DFT results

Compound	Symmetry	Case	observed	Theory	Bulk modulus [GPa]
NbAsO₄	No. 2	-	-	DFT-r2SCAN	44
V4O7	P-1	-	-	r²SCAN+U	217
zirconium carbosulfide MAX phase	-	-	bulk modulus = 186 GPa (powder, 295 K, synchrotron XRD in a diamond anvil cell to 46 GPa)	DFT-r2SCAN	173
Sc6RuPd5	Cmmm	-	-	DFT-r2SCAN	127
ordered InTe₀.₅Se₀.₅	No. 99	-	-	DFT-HSE06	38
Ca₇Pd₂Ag₂	No. 44	-	-	DFT-r2SCAN	35
palladium monosilicide	No. 12	in the NiSi lattice	-	PET-OMAD-S (machine-learned potential)	436
lithium tungstate	No. 148	-	-	DFT-r2SCAN	47
Ti₄O	No. 13	-	-	DFT-r2SCAN	154
Ge2SiAs	R-3m	-	-	r²SCAN+D4	43
YPd7Sb2	I4/mmm	-	-	DFT-r2SCAN	130
V3Mn5Si16	C2/m	-	-	DFT-r2SCAN	199
Al₄N₃P	No. 8	-	-	MACE-MPA-0 (machine-learned potential)	147
Ir7Zn	Fm-3m	-	-	GFN1-xTB (tight binding)	193
Na₆Lu₈O₁₂(O₂)₃	No. 14	-	-	DFT-r2SCAN	107
Ba2Mg2P3	C2/m	-	-	r²SCAN+rVV10	51
LaTiIr₂Zn	No. 119	-	-	DFT-r2SCAN	139
FeV(PO₄)₂	No. 1	-	-	r²SCAN+U	146
Y₂Ni₃ZnSi₄	No. 115	-	-	DFT-r2SCAN	138
ordered GeTe₀.₂₅Se₀.₇₅	No. 160	-	GeTe0.25Se0.75 (alloy, P63mc): bulk modulus = 20 GPa (synchrotron powder XRD in a diamond anvil cell)	PET-OMAD-S (machine-learned potential)	37
WCoB	No. 62	-	-	DFT-r2SCAN	357
Cr₃B₇O₁₃Br	No. 219	-	-	r²SCAN+U	169
Mg3BN3	P63/mmc	-	-	DFT-r2SCAN	108
Ti₂NbP₂	No. 127	-	-	DFT-r2SCAN	165